Calculated properties

Calculations on Ta₆AlGa [P4̄m2] with SevenNet-0 (machine-learned potential) yield an arithmetic mean of the Voigt and Reuss shear moduli of 46.51 GPa, a VRH-averaged elastic modulus E of 128.9 GPa, a C11 of 253.0 GPa, a C12 of 154.0 GPa, a C13 of 155.3 GPa and a C33 of 252.3 GPa.
With r2SCAN meta-GGA, we obtain for Y₃AgAu₂In₃ [P6̄2m] a Re(ε) at 633 nm of -2.0 and an ε″(633 nm) of 24.
With r2SCAN meta-GGA, we obtain for TiPt [Pnma] a Re(ε) at 633 nm of 6.8 and an ε″(633 nm) of 23.
With MACE-MPA-0+D3(BJ) (machine-learned potential), we obtain for CsGdSeS [P2/c] (2:2 superlattice) a formation energy of -1.89 eV/atom.
With r2SCAN+rVV10, we obtain for HfNiAs₂ [C2/m] a mass density of 9.16 g/cm³, a formation energy with respect to competing phases of 43 meV atom⁻¹, a cohesive energy E_c of 5.16 eV/atom and a DOS at the Fermi level of 0.31 per eV per atom.
With DFT (PBEsol), we obtain for the (100) surface of Ni₂CuIn [I4̄m2] (7.5-Å-thick slab) a work function of 4.58 eV.
Calculations on TaW₂MoAs₄ [Amm2] with HSE12s yield an average DOS within approximately ±0.2 eV of the Fermi level of 0.284 states/eV per atom.
Calculations on BaPd2O4 [I41/a] with r2SCAN meta-GGA yield a magnetic moment per atom of 0.28 Bohr magnetons per atom.
With r2SCAN meta-GGA, we obtain for the (101̄1) surface of BeGaBO₄ [R3̄] a γ_surf of 1.21 J m⁻².
Calculations on Cu7Ti10S20 [Cm] with r2SCAN meta-GGA yield a Bader partial charge averaged over Cu sites of 0.57 e, a Bader partial charge averaged over Ti sites of 1.74 e and a Bader partial charge averaged over S sites of -1.07 e.
Calculations on KErS2 [R-3m] with r2SCAN+rVV10 yield a shear modulus G of 33.8 GPa, an E-modulus of 83.3 GPa, a Poisson's ratio (μ) of 0.23, a mass density of 4.52 g/cm³, a bulk modulus −V(∂P/∂V) of 51.4 GPa and a universal elastic anisotropy index of 0.54.
With r2SCAN+rVV10, we obtain for Bi₃O₂Se₃ [I4/mmm] an electron DOS mass m_de of 1.0 m_e, an effective DOS N_c (T = 300 K) of 2.6e+19 cm^-3, an energy separation to the next conduction band of 0.02 eV, a hole effective mass of 1.1 m_e, a m_h* (DOS) of 2.2 m_e and an effective DOS N_v (T = 300 K) of 8.1e+19 cm^-3.
With r2SCAN meta-GGA, we obtain for a neutral magnesium monovacancy in NaMgAs [P4/nmm] (magnesium chemical potential at its upper limit) an E_f of 3.41 eV.
Calculations on antiperovskite Sc₃InN [Pm3̄m] (-3.6% [110] uniaxial strain) with PET-OMat-S (machine-learned potential) yield an average volume per atom of 17.5 Å³ per atom. As measured, unstrained Sc3InN (Pm-3m) has a volume of 17.60 Å³/atom (diffraction).
With r2SCAN with HSE06 band edges, we obtain for interstitial arsenic in BiAsO₄ [P2₁/c] a zero-phonon line for hole capture in charge state 0 of 3.01 eV, a relaxation energy for hole capture in charge state 0 of 1.34 eV, a ⟨ħω⟩ (h⁺ capture, initial q = 0) of 41 meV, a classical barrier for nonradiative hole capture in charge state 0 of 0.52 eV, a PL band maximum ħω_max for radiative capture of a VBM hole in charge state 0 of 1.67 eV and a PL FWHM (300 K, hole capture, initial charge 0) of 0.68 eV.
Calculations on Ba₃Ti₂₀O₄₀ [C2/m] with r2SCAN+U shifted to the HSE06 gap yield a photon energy hν at the 10 per micron onset of direct absorption of 1.44 eV and an ideal PCE at 0.5 μm absorber thickness (direct transitions only) of 31.4 %.
With r2SCAN+U+rVV10, we obtain for K2WBr4Cl2 [C2/m] an electron DOS mass m_de of 4.1 m_e, an effective DOS N_c (T = 300 K) of 2.1e+20 cm^-3, an energy of the next same-spin conduction band above the lowest conduction band of 0.99 eV, a hole effective mass of 2.7 m_e, a m_h* (DOS) of 2.5 m_e and an effective DOS N_v (T = 300 K) of 9.7e+19 cm^-3.
With r2SCAN + SOC, we obtain for RbBeScSe₃ [P2₁/m] a bandgap (r2SCAN, SOC included) of 1.87 eV.
With r2SCAN+rVV10 with HSE06 band edges, we obtain for a potassium-for-barium substitution in Ba₆Te₃SeS₂ [C2/m] (8j site at (0.25, 0.33, 0.73), most favorable growth conditions for the defect) (remark: further charges may be stable) a formation energy for E_F in the middle of the band gap of 0.01 eV.
Calculations on BaF3 [Pmmn] with r2SCAN meta-GGA (remark: without LO-TO splitting) yield a highest-frequency Γ mode without LO–TO splitting of 451 cm⁻¹.
With r2SCAN meta-GGA, we obtain for GaF3 [Cmcm] an electronic contribution to the dielectric constant of 2.03, a phonon contribution to the static permittivity of 3.19, a refr. index of 1.42, a double refraction of 0.010, a below-gap reflectance of 0.031 and a clamped-ion polarisability of 3.28 Å³ per formula unit. In the lab, GaF3 (R-3c) shows a refractive index of 1.457 (at 589 nm, only one index listed).
With r2SCAN+rVV10, we obtain for V₂O₅ [P1] (nonmagnetic calculation) an average volume per atom of 11.3 Å³ per atom. Experimentally, V2O5 (Pmmn) has a volume of 12.65 Å³/atom (diffraction).
With r2SCAN meta-GGA, we obtain for La3Rh7P4 [C2/m] a number of electrons in occupied 3p states per P atom of 3.5 and a P 3p-band center vs. E_F (occupied states) of -4.56 eV.
Calculations on Ti₂RhPt [C2/m] with r2SCAN meta-GGA yield an average Bader volume per Ti atom of 9.7 Å^3, an average Bader volume per Rh atom of 19.1 Å^3 and an average Bader volume per Pt atom of 21.6 Å^3.